{"formula": "AgCuCdSnSe4", "sg": "I-4", "xc": "HSE06", "calculated least direct gap [eV]": 0.61, "calculated band gap with spin-orbit coupling [eV]": 0.52, "calculated least direct gap with spin-orbit coupling [eV]": 0.52}
{"formula": "Cs₃TeO₄Cl", "sg": "P4̄3m, No. 215", "xc": "HSE06", "calculated least direct gap [eV]": 4.91, "calculated band gap with spin-orbit coupling [eV]": 4.86, "calculated least direct gap with spin-orbit coupling [eV]": 4.86}
{"formula": "Zn₂Sn₂SbAs₃", "sg": "C2, No. 5", "xc": "HSE06", "calculated least direct gap [eV]": 0.51}
{"formula": "Fr₃SbTe₄", "sg": "I4̄3m, No. 217", "xc": "HSE06", "calculated least direct gap [eV]": 1.60}
{"formula": "Na₆GaF₁₂", "sg": "R3̄, No. 148", "xc": "HSE06", "calculated least direct gap [eV]": 3.15}
{"formula": "CaSnO3", "sg": "Pnma", "experimental value": "band gap = 4.4 eV (powder, diffuse reflectance)", "xc": "HSE06", "calculated least direct gap [eV]": 4.29, "calculated band gap with spin-orbit coupling [eV]": 4.19}
{"formula": "Ca₄MgHgAs₄", "sg": "P2₁, No. 4", "xc": "r2SCAN", "calculated least direct gap [eV]": 1.27}
{"formula": "demicheleite-(I) (BiSI)", "sg": "Pnma", "case": "on the r2SCAN+rVV10 structure", "experimental value": "smallest direct gap = 1.63 eV (room-temperature photoluminescence peak)", "xc": "G0W0 from r2SCAN", "calculated least direct gap [eV]": 2.70}